Computed values

Formula & Space group & System & experimental value & Functional & Cell volume per atom [Å3/atom] \\
\hline
YRu2AsP & No. 107 & - & - & PET-OMat-S (machine-learned potential) & 16.7 \\
NbV3Au4 & I4/mmm & - & - & HSE06 & 17.0 \\
Ta2Ru3Pt3 & No. 47 & - & - & r2SCAN & 14.9 \\
Cu2O(SO4) & C2/m & - & volume 11.94 Å³/atom (diffraction) & PET-OMat (a learned potential that was trained on PBE), at its own relaxed structure and not DFT's & 12.5 \\
Rb2NiSe3 & No. 12 & - & - & r2SCAN & 30.9 \\
titanium monosulfide & No. 187 & - & TiS (R-3m): volume 14.86 Å³/atom (diffraction) & r2SCAN & 14.8 \\
MnRhAs & No. 189 & parallel spins & MnRhAs (P-62m): volume 15.02 Å³/atom (diffraction) & r2SCAN & 15.0 \\
Pt2CoSi & Fmmm & - & - & PET-OMat-S (machine-learned potential) & 13.6 \\